DFT results

C2H4O6P2Sn2 (No. 14) | r2SCAN+rVV10 | volume per atom 12.2 Å³ per atom; vs observed: volume 12.44 Å³/atom (293 K, diffraction)
Cu3Ga3SiSe8 (No. 81) | DFT (r2SCAN) | volume per atom 22.4 Å³ per atom
stannite-type Cu2ZnSiTe4, -1.2% isotropic strain within the (100) plane | hybrid DFT (HSE06) | volume per atom 26.6 Å³ per atom
rubidium copper cobalt bromide Rb2CuCoBr6 (No. 2) | r2SCAN+U+rVV10 | volume per atom 28.1 Å³ per atom
Bi2P2Te4IBr3 (No. 8) | r2SCAN+D3(BJ) | volume per atom 32.7 Å³ per atom
Cu2Zn0.5Co0.5GeS4 (No. 121), randomly mixed alloy | DFT (r2SCAN) | volume per atom 18.3 Å³ per atom
Nb3HfCN3 (No. 107) | MACE-MPA-0 (machine-learned potential) | volume per atom 11.3 Å³ per atom
Ba4Zn4SiGePb2 (Imm2) | HISS | volume per atom 30.2 Å³ per atom